Calculations on Cd1 Co1 Ho4 [F-43m] with DFT (r2SCAN) yield a CIE L* of 78, an a* (CIELAB colour) of 0.00, a CIELAB b* of -6 and a C* value in CIELAB color space of 6.
In experiments on LaScO3 (Pnma), the band gap is 6.0 eV (onset of optical conductivity). Calculations on lanthanum scandium oxide (LaScO3) [R-3] with B3PW91 yield a theoretical E_g (direct) of 6.048 eV.
Calculations on In2 Mg2 Rh3 [R-3m] with DFT (r2SCAN) (remark: metallic, and in good metals electrons carry most of the heat) yield a bulk modulus divided by modulus of rigidity of 2.50, a longitudinal sound velocity v_L of 4.69 km s⁻¹, a transverse wave speed c_T of 2.40 km s⁻¹, an average speed of sound of 2.68 km s⁻¹, a Debye temp. of 307 K and a minimum lattice thermal conductivity of 0.78 W/mK.
With r2SCAN+rVV10, we obtain for Bi1 Te3 Y1 [R3m] (at a temperature of 300 K) a cubic anharmonic force as a percentage of the harmonic force at classical thermal displacements of 20, a four-phonon share of heat-carrying phonon scattering in per cent of 7 and a 100 × κ_C/(κ_P + κ_C) of 2.
Calculations on arsenopyrite-type FeAsTe (uniaxial [010] strain of -3%) with GLLB-SC yield a theoretical E_g (direct) of 1.343 eV.
Calculations on La1 Rb1 S4 Si1 [Pnma] with r2SCAN+rVV10 yield a CBM effective mass of 2.00 mₑ.
With DFT (r2SCAN), we obtain for Mo2 Ni1 Pt1 Ti8 [I4/mmm] (+0.75% equibiaxial strain in (100)) a DOS near E_F (about ±0.4 eV) of 1.265 states/eV per atom, a ΔE vs. the undeformed cell of 1.104 meV atom⁻¹ and an avg. in-plane stress (+ = tension) of 1.443 GPa.
Calculations on C12H10ClN3O4 [P-1] with r2SCAN+rVV10 yield a Cl-site V_zz of 35.0 ×10²¹ V/m², a η of the EFG at Cl of 0.18, an absolute value of the nuclear quadrupole coupling constant of chlorine of 69.1 MHz and a highest-frequency Cl NQR line of 34.8 MHz.
Calculations on Zr3Ta3N [Fd-3m] with DFT (r2SCAN) yield a density of states at the Fermi level with spin-orbit coupling of 0.97 per eV per atom and an atomisation energy per atom including spin-orbit effects of 6.81 eV atom⁻¹.
Calculations on Bi1 In2 La8 [C2/m] with DFT (r2SCAN) yield a stiffness coefficient c11 of 69.7 GPa, a stiffness coefficient c12 of 31.1 GPa, a stiffness coefficient c13 of 23.2 GPa, a stiffness coefficient c22 of 50.3 GPa, a stiffness coefficient c23 of 19.2 GPa and a stiffness coefficient c33 of 69.9 GPa.
Calculations on Au2 Ca1 F8 [I422] with DFT (r2SCAN) yield a Kurtz–Perry effective second-harmonic generation coefficient d_KP of 0.00 pm/V and a largest second-harmonic generation d coefficient for all-parallel polarisations of 0.00 pm/V.
With DFT (r2SCAN), we obtain for O3 Se1 Y3 [R-3] an ε_∞ of 6.69, an ionic contribution to the dielectric constant of 8.19, a refractive index of 2.59, a refractive index anisotropy (Δn) of 0.115, a normal-incidence reflectivity from ε_∞ of 0.196 and an electronic polarizability volume of 19.8 Å³ per formula unit.
Calculations on Cs3Sm3PuS8 [R-3m] with r2SCAN+rVV10 yield an abs(m_s) on Pu (SOC, no 4f moments) of 3.85 Bohr magnetons and a net non-4f spin moment including spin–orbit interaction of 3.85 μB per formula unit.
With hybrid DFT (HSE06), we obtain for calcium orthoarsenate (Ca3(AsO4)2) [C2/m] a theoretical bandgap energy of 5.5 eV.
Calculations on Bi4 S7 Y1 [Cm] with r2SCAN+rVV10 yield a stiffness coefficient c46 of 2.8 GPa.
With r2SCAN+rVV10, we obtain for monolayer InSe on PdTe2 an unrelaxed work of adhesion of 0.287 J/m^2, a monolayer–substrate separation of 3.181 Å, a WF of the contact of 4.792 eV and a change in vacuum level upon adsorption of the 2D material of -0.042 eV.
Calculations on Ni1 Ti2 W1 [P4/mmm] with MS0 yield a DOS near E_F (about ±0.2 eV) of 0.882 states/eV per atom and an average electron speed at the Fermi level of 3.472 10⁵ m/s.
Calculations on Sr2Zr7O16 [R-3] with hybrid DFT (HSE06) yield a theoretical minimum direct energy gap of 5.83 eV and a theoretical E_g (with SOC) of 5.67 eV.
With r2SCAN+rVV10, we obtain for tetragonal BaTiO3(100) on top of PbFCl-type BaHBr(001) a work of interfacial separation of 0.35 J/m^2, a shortest nearest-neighbor distance across the interface of 2.81 Å and an interface dipole (ID) of -0.18 eV.
Calculations on Ga4 Hf12 N9 Y6 [P-1] with DFT (r2SCAN) yield a net spin moment of 0.0 μ_B/atom.
Calculations on barium hydride iodide (BaHI) [P4/nmm] with r2SCAN+rVV10 yield a shear elastic modulus of 18 GPa and an E of 44 GPa.
With r2SCAN+rVV10 with HSE06 band edges, we obtain for the point defect Cu_i in rhombohedral bismuth(III) iodide [R-3] (remark: further charges may be stable) a luminescence band width at room temperature for capture of a hole by the defect with charge -1 of 0.43 eV.
With DFT (r2SCAN), we obtain for ZrCuSiAs-type LaZnAsO [P4/nmm] an average ħω_LO of 36 meV.
With r2SCANh, we obtain for barium divanadate (Ba2V2O7) [P-1] a V/N of 16 Å^3/atom.